Calculated properties

With r2SCAN meta-GGA, we obtain for epsilon-iron monosilicide (#198) an average second-order on-site IFC of Fe atoms of 231 N/m and an average second-order on-site IFC of Si atoms of 187 N/m.
Calculations on tetragonal NiPdSi (#129) with AM05+SOC yield a DOS near EF (about ±0.2 eV) of 0.139 states/eV per atom.
Calculations on trigonal rubidium iron molybdate (#164) with LAK yield a spin moment at the Fe site of 4.02 Bohr magnetons. As measured, RbFeMo2O8 (P-3) has an ordered moment of 3.9 μB (for Fe).
Calculations on hexagonal AlZr₆P₂ (#189) with r2SCAN meta-GGA yield a mean atomic volume of 19.6 Å^3/atom.
With TASK, we obtain for orthorhombic Pd₃PtGe₂Si₂ (#38) a DOS near EF (about ±0.2 eV) of 0.203 states/eV per atom.
With DFT-LDA, we obtain for a 2D form of rhombohedral ZnPS₃ (#148) (1 layer) a calculated smallest valence-to-conduction band gap at the same k-point of 2.567 eV.
With r²SCAN with HSE06 band edges, we obtain for Sr incorporated on the Ag sublattice (Sr_Ag) in orthorhombic AgCaSb (#62) (in the growth that favours it most) (remark: further charges may be stable) an E_form (EF at midgap) of 2.08 eV.
Calculations on orthorhombic Zn₂PtCa (#63) with r2SCAN meta-GGA yield a mean atomic volume of 18.9 Å^3/atom.
With r2SCAN meta-GGA, we obtain for monoclinic Ag₂SrGeSe₂S₂ (#5) a ΔHf of -0.83 eV atom⁻¹.
Calculations on Zr2ON2 (P1) with r2SCAN meta-GGA yield a r2SCAN band gap before spin-orbit correction of 2.15 eV.
Calculations on the (101̄0) facet of hexagonal Ba₁₂Cl₅F₁₉ (#189) (outermost layer F, subsurface Ba, from the bulk band edges) with r2SCAN meta-GGA yield a surface ionisation energy of 6.54 eV.
Calculations on tetragonal Ga₂NiTi₂ (#127) with r2SCAN meta-GGA yield a Ga 4p electron count per atom (filled states) of 2.6 and a centre of gravity of the occupied Ga 4p states with respect to the Fermi energy of -2.97 eV.
Calculations on Ta substituting for Te in Na2SiTeO6 (R3) (1 in 4) with DD-r²SCANH yield a calculated widest DOS gap near the Fermi level EF of 4.917 eV, a calculated gap between the highest occupied and lowest unoccupied levels of 2.122 eV, a total spin moment ms of the cell of 1 Bohr magnetons and a largest atomic spin magnetic moment of 0.173 Bohr magnetons.
With r²SCAN + spin-orbit coupling, we obtain for Ni8RhSe8 (Fm-3m) an orbital moment of Ni for a-axis magnetisation of 0.015 Bohr magnetons and an orbital moment of Rh for a-axis magnetisation of -0.004 Bohr magnetons.
With BLYP, we obtain for Li3MgPd4Zn4 (Cm) a DOS near EF (about ±0.4 eV) of 0.269 states/eV per atom.
With r²SCAN+rVV10, we obtain for melt-quenched amorphous Ga₀.₂₇Ge₀.₀₅Te₀.₄₇Se₀.₂₁ (remark: a learned potential made the glass) a dens. of 5.16 g/cm^3.
Calculations on cubic GaCoCrV (#216) with r²SCAN + spin-orbit coupling yield an orbital moment of Co for a-axis magnetisation of -0.028 Bohr magnetons.
With GGA-PBEsol, we obtain for 6H-silicon carbide (+0.8% biaxial strain in the (0001) plane) a lowest zone-centre optic mode frequency (negative when imaginary) of 139.8 cm-1, a lattice thermal conductivity at 300 K, averaged over x, y and z of 317.9 W m-1 K-1, a lattice thermal conductivity perpendicular to the c axis at 300 K of 360.4 W m-1 K-1, a phonon thermal conductivity along the c-axis at 300 K of 232.9 W m-1 K-1 and an orientation-averaged phonon thermal conductivity at 300 K for isotopically pure material of 355.6 W m-1 K-1. When SiC (6H, P63mc) is measured, the thermal conductivity is 4.9 W/(cm K), or 490 W/(m K) (single crystal, in the basal plane, 300 K, n-type, N impurity 1e17 per cm3, longitudinal heat flow). When unstrained SiC (6H, P63mc) is measured, the thermal conductivity is 4.9 W/(cm K) (300 K) and the thermal conductivity is 273 W/(m K) (single crystal, along c, 300 K, semi-insulating).
With r2SCAN meta-GGA, we obtain for tetragonal PdRh₅Mg₂B₂ (#127) a color coordinate L* of 82, a CIELAB a* (+ red, − green) of -2, a b* of 7 and a chroma in the CIE L*a*b* colour space of 7.
With r²SCAN+rVV10, we obtain for orthorhombic In₂MgAgTe₄ (#42) a Mg–Te nearest-neighbor distance of 2.78 Å, an Ag–Te nearest-neighbor distance of 2.80 Å and an In–Te nearest-neighbor distance of 2.85 Å.
Calculations on Zn2Ti3O8 (P4332) (at 300 K) with r2SCAN meta-GGA yield a lattice thermal conductivity of 8.2 W m-1 K-1, an isotope-pure lattice thermal conductivity (LTC) of 8.3 W m-1 K-1, a phonon thermal conductivity κph in grains of size 100 nm of 3.6 W m-1 K-1, a lattice thermal diffusivity of 3.0 mm²/s, a heat capacity at constant volume (Cv) of 2.74 MJ/(m³ K) and a heat-capacity-weighted anharmonic phonon linewidth as a percentage of frequency of 2.6.
With r2SCAN meta-GGA, we obtain for Sc4Pd2CuAl (R-3m) a ΔHf of -0.63 eV atom⁻¹.
Calculations on rhombohedral AlZnAsSe (#160) with r2SCAN meta-GGA yield an electron effective mass of 0.15 m0.
With r2SCAN meta-GGA, we obtain for monoclinic AuPdHf (#12) an imaginary part of the interband dielectric function at 0.5 eV of 12, an imaginary part of the interband dielectric function at 0.75 eV of 5.4, an imaginary part of the interband dielectric function at 1 eV of 8.0, an imaginary part of the interband dielectric function at 1.25 eV of 12, an imaginary part of the interband dielectric function at 1.5 eV of 12 and an imaginary part of the interband dielectric function at 2 eV of 8.4.
With HSE06 hybrid DFT, we obtain for a neutral Sc-on-In antisite (site 3 of 4) in ScIn7N8 (C2/m) (32-atom cell, from the pure elements) (remark: doubtful: it includes the strain energy of another functional's geometry) a defect formation energy of -4.45 eV.
With r2SCAN meta-GGA, we obtain for tetragonal SnIn₄Au₅ (#87) a 400–700 nm absorption cross section per volume of a sphere in water in the small-particle limit of 6.6 μm²/μm³ and a 700–1350 nm absorption cross section per volume of a sphere in water in the small-particle limit of 2.0 μm²/μm³.
Calculations on V2Rh (I4/mmm) with GGA-PBEsol yield a mean atomic volume of 13.2 Å^3/atom.
With r²SCAN+rVV10 with HSE06 band edges, we obtain for Pnma CaTiO3(100) on P-43m Cu3VS4(110) a valence-band edge of CaTiO₃ above that of Cu₃VS₄ of -2.35 eV and a conduction-band edge of CaTiO₃ above that of Cu₃VS₄ of -0.423 eV.
With r2SCAN meta-GGA, we obtain for Nb2MoIn (P4/mmm) a Nb 4d electron count per atom (filled states) of 4.2, a centre of gravity of the occupied Nb 4d states with respect to the Fermi energy of -2.37 eV, a Mo 4d electron count per atom (filled states) of 5.2, a centre of gravity of the occupied Mo 4d states with respect to the Fermi energy of -2.52 eV, an In 5s electron count per atom (filled states) of 1.0 and a centre of gravity of the occupied In 5s states with respect to the Fermi energy of -6.66 eV.
With r2SCAN meta-GGA, we obtain for SrCa2 (P4/nmm) a VLT (10 nm film) of 64 %, a width of the hyperbolic region of 0.00 eV and an average imaginary part of the interband relative permittivity (800–2500 nm) of 22.
With r²SCAN with HSE06 band edges, we obtain for S incorporated on the N sublattice (S_N) in hexagonal magnesium cyanamide (#194) a zero-phonon line for hole capture in charge state 0 of 2.70 eV, a relaxation energy for hole capture in charge state 0 of 1.91 eV, an average vibrational quantum for hole capture by a center of charge 0 of 79 meV and a classical activation barrier to radiationless hole capture at a centre of charge 0 of 0.08 eV.
With r2SCAN meta-GGA, we obtain for monoclinic PtPd₄Mn (#12) (+2% biaxial strain in the (001) plane) a net magnetic moment μ of 0.00 μB/atom.